Calculated properties

| crystal | space group | system | theory | remark | result | measured |
|---|---|---|---|---|---|---|
| Bi(0001) bonded to Si₂N₂O(010) (sinoite structure) | - | - | r2SCAN+rVV10 | this method failed its lab check | separation work 0.46 J m-2; work of adhesion (capped at twice the metal surface energy) 0.46 J m-2 | - |
| Th3P4-type Th₃As₄ | - | for T = 600 K | r2SCAN+rVV10 | - | lattice contribution to the thermal conductivity 1.9 W/(m·K); lattice thermal conductivity κ_pure of isotopically pure material 1.9 W/(m·K); lattice thermal conductivity κL for 100 nm grains 1.5 W/(m·K); lattice thermal diffusivity (D_lat) 1.1 mm²/s; volumetric heat capacity at constant volume 1.65 MJ/(m³ K); anharmonic phonon linewidth as a percentage of phonon frequency (weighted by heat capacity) 1.4 | - |
| Co₂AgCu₂Al₅ | No. 8 | neutral copper self-interstitial, 30 atoms per supercell | HSE06 | doubtful: the average over energy may be far from the value at the Fermi level itself, and can even change the other way | electronic density of states near the Fermi level (within about 0.4 eV) 0.246 states/eV per atom | - |
| Cs₂AgF₃ | No. 15 | - | HSE06 | - | theoretical minimum direct band gap 4.36 eV; theoretical fundamental gap including spin–orbit effects 4.32 eV | - |
| CsKIrF₆ | No. 149 | - | r2SCAN with spin–orbit coupling | - | magnetocrystalline anisotropy constant -5.99 MJ/m³; magnetic anisotropy energy (MAE) -7.5 meV per magnetic atom; μ₀M_spin 0.06 T | - |
| Ni₄Rh₃Zn | No. 139 | - | r2SCAN | - | electronic DOS at the Fermi energy 0.83 per eV per atom | - |
| Y₃B₁₂Se₂ | No. 139 | - | r2SCAN | - | atomic volume 13 Å^3/atom | - |
| PbSbAsO₆ | No. 149 | - | PBEsol | - | K0 112 GPa | - |
| tetragonal InTe | - | - | r2SCAN+rVV10 | - | Pugh's ratio B/G 1.64; longitudinal wave speed cL 2.71 km/s; transverse sound velocity 1.57 km/s; mean sound speed 1.75 km/s; Debye temperature TD 164 K; minimum lattice thermal conductivity 0.32 W/(m·K) | Debye temperature 169 K (single crystal, calorimetric, T^3 term of the specific heat) |
| CaAs | P-62m | - | HSE06 with spin–orbit coupling | - | me* 0.19 m_e | - |
| Sr₂MgI₆ | No. 12 | - | r2SCAN+D3(BJ) | - | hole conductivity effective mass (directional harmonic mean) 0.839 m_e; Hill shear modulus 5.98 GPa; Young's modulus (Voigt–Reuss–Hill average) 15.44 GPa; ν_VRH 0.291 | - |
| MgTeO4 | P2/c | C on O's site, site 4g at 0.28 0.4 0.07, in equilibrium with the phases into which the crystal would decompose | r2SCAN with HSE06 band edges | - | formation energy E_f of the defect with charge +2 for a Fermi level at the top of the valence band 4.19 eV; formation energy E_f of the defect with charge +1 for a Fermi level at the top of the valence band 4.63 eV; formation energy E_f of the defect with charge 0 for a Fermi level at the top of the valence band 6.96 eV; formation energy E_f of the defect with charge -1 for a Fermi level at the top of the valence band 10.55 eV; formation energy E_f of the defect with charge -2 for a Fermi level at the top of the valence band 13.81 eV | - |
| 1L-PtTe₂ supported on W(111) | - | - | r2SCAN+rVV10 | the sheet didn't stay whole | Wad (unrelaxed) 2.83 J m-2; height of the monolayer above the substrate surface 2.00 Å; contact work function 4.22 eV; vacuum-level shift ΔE_vac upon sheet adsorption 0.507 eV | - |
| Sn2VI6 | C2/m | - | r2SCAN+U+rVV10 | - | mh* (∥ layers) 1.2 m_e; hole DOS mass mdh 0.63 m_e; 300 K effective density of valence-band states NV 1.3e+19 cm^-3; splitting between the top valence band and the next same-spin band 0.48 eV; separation of the valence-band edges of the two spin channels 0.23 eV | - |
| Mg₂(BO₃)F | No. 62 | fluorine vacancy | r2SCAN with HSE06 band edges | further charges may be stable | ZPL energy for hole capture by the 0 charge state 4.22 eV; reorganisation energy λ for hole capture by a centre of charge 0 1.91 eV; average vibrational quantum for hole capture by a center of charge 0 59 meV; lower bound on the Huang–Rhys factor S for hole capture in charge state 0 32.2; classical energy barrier for hole capture by multiphonon emission at charge 0 0.69 eV; emission peak energy for radiative hole capture in charge state 0 2.30 eV | - |
| ZnWN₂ | No. 194 | nitrogen-on-tungsten antisite | r2SCAN with HSE06 band edges | - | unpaired-spin count for q = -1 0.00; unpaired-spin count for q = -2 1; unpaired-spin count for q = -3 0.00 | - |
| Mg₄HfAu₅ | No. 123 | - | r2SCAN | - | modulus of rigidity 36.0 GPa; elastic modulus 96.3 GPa; Poisson's coefficient ν 0.34; crystallographic density Dx 11.7 g cm⁻³; bulk modulus of elasticity 99.1 GPa; AU 2.0 | - |
| NaNpS₂ | No. 141 | - | r2SCAN | - | atomic volume 24 Å^3/atom | - |
| Ba₄PCl₅ | No. 71 | - | r2SCAN | without LO-TO splitting | top zone-centre optical mode 224 cm^-1 | - |
| CsTa26Nb4S4 | Fmmm | - | r2SCAN | - | theoretical band gap Eg 0.0 eV | - |
| CoPtSi₄ | No. 166 | - | PBEsol | without LO-TO splitting | top zone-centre optical mode 378 cm^-1 | - |
| Cd₂SbBr | No. 122 | - | r2SCAN+rVV10 | - | formation energy relative to the convex hull 77 meV per atom; crystal binding energy relative to isolated atoms 2.09 eV atom⁻¹; crystallographic density Dx 5.19 g cm⁻³; formation enthalpy with spin-orbit coupling -0.354 eV atom⁻¹ | - |
| alpha-CdSO₄ | - | for T = 300 K | r2SCAN | - | cubic force at classical thermal amplitudes (% of harmonic) 13 | - |
| NiPd3Ga4 | R3 | - | r2SCAN | - | imaginary dielectric function ε2 (interband only) at 3 eV 14; imaginary dielectric function ε2 (interband only) at 5 eV 8.0 | - |